## monoclinic Lu5ScBi3Te3 [Cm, #8]
HSE06 hybrid DFT results
theoretical band gap: 0.0 eV

## cubic Fr2NaMoF6 [Fm-3m, #225]
HSE06 hybrid DFT results
theoretical band gap: 4.5 eV

## orthorhombic FeTa4Te4 [Pbam, #55]
HSE06 hybrid DFT results
theoretical band gap: 0.0 eV

## Heusler VNi2Ga
HSE12s results
theoretical band gap: 0.0 eV

## monoclinic CsIBr6 [C2/m, #12]
HSE06 hybrid DFT results
theoretical band gap: 1.9 eV

## C14H8Fe2N2O8Se2 [P21]
r2SCAN+rVV10 results
theoretical band gap: 2.0 eV

## monoclinic Pb5Bi17O23(PO4)5 [Cm, #8]
HSE06 hybrid DFT results
theoretical band gap: 3.7 eV

## Rb2Ga2Sb2O7 [P-3m1]
HSE06 hybrid DFT results
theoretical band gap: 4.6 eV

## orthorhombic BaY2ZnO5 [Pnma, #62]
DFT (PBE) results
theoretical band gap: 3.2 eV

## cubic InCr4Se8 [F-43m, #216]
r2SCAN meta-GGA results
theoretical band gap: 0.0 eV

## MgCu4P2 [P42/mnm]
rSCAN results
theoretical band gap: 0.0 eV

## SrMg14NiO16 [Pmmm]
HSE06 hybrid DFT results
theoretical band gap: 4.7 eV

## orthorhombic K3NaGa4O8 [Pca21, #29]
r2SCAN meta-GGA results
theoretical band gap: 3.8 eV

## monoclinic SrLaZnRuO6 [Pc, #7]
r2SCAN meta-GGA results
theoretical band gap: 1.3 eV

## Al2BAs3 [Imm2]
MS-B86bl results
theoretical band gap: 1.0 eV

## LuScC3N6 [Cm]
PBE0 results
theoretical band gap: 3.9 eV

## cubic K6CdF8 [Fm-3m, #225]
HSE06 hybrid DFT results
theoretical band gap: 6.8 eV

## Mo2NbTe6 [C2/m]
TM results
theoretical band gap: 0.0 eV

## tetragonal Cu2IrAg [P4/mmm, #123]
HSE06 hybrid DFT results
theoretical band gap: 0.0 eV

## SrSi6N8 [Imm2]
an optimally tuned hybrid with spin-orbit coupling results
theoretical band gap: 5.2 eV
expt.: band gap 3.6 eV (powder, diffuse reflectance edge)

## EuGdH4 [P4/mmm]
r2SCAN meta-GGA results
theoretical band gap: 0.0 eV

## rhombohedral Ti2Ir3Sn2 [R3m, #160]
r2SCAN meta-GGA results
theoretical band gap: 0.0 eV

## rhombohedral Ba2CaC6O6N6 [R-3, #148]
GW (G0W0 from r2SCAN) results
theoretical band gap: 7.2 eV

## monoclinic Ca2MgTeO6 [P21/c, #14]
r2SCAN meta-GGA results
theoretical band gap: 4.1 eV